Calculated properties

orthorhombic Rb2PtTe2 (Immm)
functional: WC
volume: 34 Å³ per atom

monoclinic TlMn(SeO4)2 (C2/m)
functional: r²SCAN shifted to the HSE06 gap
computed onset above band gap: 1.18 eV
onset of direct absorption at 10 per μm: 4.40 eV
direct absorption at 589 nm: 0.00 per μm
efficiency of an ideal solar cell 0.5 μm thick by direct absorption: 1.0 %

rhombohedral BaTa2As2O11 (R-3m), -2.4% biaxial strain in the (11-20) plane
functional: evGW@r²SCAN
computed band gap: 5.6 eV

orthorhombic Ag2SnTe2S (Cmc21)
functional: r²SCAN+rVV10
field gradient Vzz (S): -10.7 ×10²¹ V/m²
field gradient's asymmetry (S): 0.82
quadrupole coupling size (S): 17.9 MHz
highest NQR line (S): 9.90 MHz

CuMg2InS4 (I-42m)
functional: HSE06
computed band gap: 2.4 eV

rhombohedral Ca3Sc4O9 (R-3)
functional: r2SCAN
remark: without LO-TO splitting
highest zone-center phonon frequency: 780 cm⁻¹

GaZr3N2 (P63/mmc)
functional: r2SCAN
net magnetic moment: 0.0 μB per atom

Ag2GaO4 (I41/a)
functional: r2SCAN
volume: 12 Å³ per atom

tetragonal Ti2CrGe2 (P4/mbm)
functional: r2SCAN
resistivity times mean free path along worst axis: 19.8 ×10⁻¹⁶ Ω m²
spin polarisation of current: 16 %

barium selenide (100) [Fm-3m] covered by tantalum disulfide (0001) [P63/mmc]
functional: r²SCAN+rVV10
remark: this method failed a lab check: work of separation
work of separation: 0.51 J/m²

Zn3BeSe4 (P-43m)
functional: r2SCAN
computed band gap: 2.5 eV

triclinic Ba4La3F17 (P1), point defect H_i, in the growth that favours it most
functional: r²SCAN with HSE06 band edges
remark: further charges may be stable
formation energy with Fermi level in mid gap: 1.49 eV

monoclinic La2Co2Si2C (C2/m)
functional: r2SCAN
bulk modulus: 94 GPa

tetragonal TiRh2Al3 (P4/mmm), -0.75% biaxial strain in the (001) plane
functional: r2SCAN
lattice constant a: 2.924 Å
lattice constant c: 9.913 Å
density: 6.556 g/cm³
mean distance to the nearest neighbour: 2.608 Å
shortest distance from Ti to its first shell of neighbours: 2.820 Å
longest distance from Ti to its first shell of neighbours: 2.924 Å

orthorhombic rubidium manganate (Pnma)
functional: r²SCAN+U
mean Bader charge (Rb): 0.89 e
mean Bader charge (Mn): 1.99 e
mean Bader charge (O): -0.94 e

RbBa4Sb3O (I4/mcm)
functional: r²SCAN+rVV10
bulk modulus: 28 GPa

tetragonal La3Ti2N6 (I4/mmm)
functional: r2SCAN
formation energy: -1.6 eV per atom

4H-silicon carbide, point defect Cu_C, site 2a at 0 0 0.19
functional: HSE06
remark: further charges may be stable
zero phonon line (hole capture at charge 0): 1.82 eV
relaxation energy (hole capture at charge 0): 0.46 eV
mean phonon energy (hole capture at charge 0): 69 meV
lower bound on the Huang Rhys factor (hole capture at charge 0): 6.7
classical barrier to nonradiative capture (hole capture at charge 0): 0.99 eV
emission peak if radiative (hole capture at charge 0): 1.35 eV

spinel CdIn2O4 (Fd-3m), +1% uniaxial strain along [001]
functional: PBEsol
volume: 14 Å³ per atom
experimental value: unstrained CdIn2O4 (Fd-3m): volume = 13.75 Å³/atom (diffraction)

monoclinic Cs2(PF6)F2 (C2/m)
functional: r2SCAN
volume: 21 Å³ per atom

rhombohedral Co2NiAl5 (R-3m)
functional: MEAM (force field)
volume: 14 Å³ per atom

MgRu2O8 (P1), (112) surface, ending in half a plane of O over Mg, from the bulk band edges
functional: r²SCAN+rVV10
surface ionization energy: 5.9 eV

tetragonal Be2TeS (I-42d)
functional: HSE06
computed least direct gap: 2.99 eV
computed band gap with spin-orbit coupling: 2.85 eV
computed least direct gap with spin-orbit coupling: 2.85 eV

TiPtS2Se2 (P-3m1)
functional: rVV10
bulk modulus: 44 GPa